First-principles data

LaScGe3 [P63/mmc] / r²SCAN / germanium 4s occupation number per atom 1.4 / DOS-weighted average of E − E_F over occupied Ge 4s states -8.35 eV / germanium 4p occupation number per atom 2.8 / DOS-weighted average of E − E_F over occupied Ge 4p states -2.52 eV
ZnRh2Sr2 [Immm] / r²SCAN / K_0 67 GPa
Mn2CuRb3Br9 [P-3m1] / r2SCAN+U+rVV10 / rubidium 4p occupation number per atom 6.0 / DOS-weighted average of E − E_F over occupied Rb 4p states -10.21 eV / copper 3d occupation number per atom 9.6 / DOS-weighted average of E − E_F over occupied Cu 3d states -2.13 eV / manganese 3d occupation number per atom 5.2 / DOS-weighted average of E − E_F over occupied Mn 3d states -4.13 eV
PdC10N2H8I2Cl2 [P-1] / r2SCAN+rVV10 / effective mass of electrons 2.70 m_0
3R-molybdenum ditelluride / B3LYP / calculated E_g (direct) 1.945 eV; vs experimental value: MoTe2 (P63/mmc): smallest direct gap 1.06 eV (roughly, as the A exciton's energy, at an unstated temperature, by spectroscopic ellipsometry, on exfoliated multilayer flakes)
Fd-3m Bi2Ru2O7(110) on P-4m2 InGaAs2(100) [zincblende (110)] / r2SCAN+rVV10 / shortest distance across the interface 1.80 angstrom
Al2Pt2Pd [P4/mbm] / r²SCAN / average atomic basin volume of palladium from Bader analysis 17.8 Å³ / average atomic basin volume of platinum from Bader analysis 23.2 Å³ / average atomic basin volume of aluminum from Bader analysis 5.0 Å³
In2Ag2Sr [I4/mmm] / r²SCAN / mean net atomic charge of Sr from Bader analysis 1.44 e / mean net atomic charge of Ag from Bader analysis -0.60 e / mean net atomic charge of In from Bader analysis -0.13 e